1. orthorhombic SmZn3 [Cmcm]: DFT-PBE (remark: 4f moments left out) magnetic moment 0.0 μB/atom
2. C-doped GaP (8×10¹⁶ cm⁻³) under +0.5% strain: VASP (PBEsol) (remark: the next with an even envelope) splitting to the next level 26.2 meV
3. CaHo3Ni4B16 [I4mm]: DFT-PBEsol density 6.66 g/cm³, states at Fermi level 0.18 per eV per atom
4. orthorhombic CsHgSbSe3 [Cmc21]: r2SCAN+rVV10 formation energy -0.6 eV/atom
5. orthorhombic Gd2NHCl2 [Pccm]: DFT-PBE density 6.11 g/cm³, energy above competing phases 10 meV/atom, cohesive energy 4.69 eV/atom
6. triclinic Ba2NaAgCu2O4 [P-1]: DFT-PBE elastic Debye temperature 210.2 K
7. K3MoH9 [P63/mmc]: DFT-HSE06 computed band gap 5.3 eV
8. orthorhombic RbPbSb [Imm2]: r2SCAN+rVV10 formation energy -0.4 eV/atom
9. rhombohedral MnF [R-3m], start: HSE06: spin-polarised G0W0 from HSE06 (with PBE+U's spin-orbit coupling added) band gap by G0W0 from HSE06 with spin-orbit coupling 1.97 eV, splitting of the conduction edge between the spins by G0W0 from HSE06 with spin-orbit coupling 0.00 eV, margin from the conduction edge up to the lowest empty d level by G0W0 from HSE06 with spin-orbit coupling 0.84 eV
10. cubic SrHfO3: DFT-HSE06 computed band gap 5.4 eV [measured: band gap 6.1 eV (cubic perovskite)]
11. tetragonal CaMgCl4 [P4/mmm]: GW (G0W0 from PBE) computed smallest direct gap 5.678 eV
12. orthorhombic LiFeO2 [Imma]: r2SCAN+U formation energy -1.9 eV/atom [measured: LiFeO2 (alloy, Fm-3m): formation enthalpy -750.7 kJ/mol (solution calorimetry)]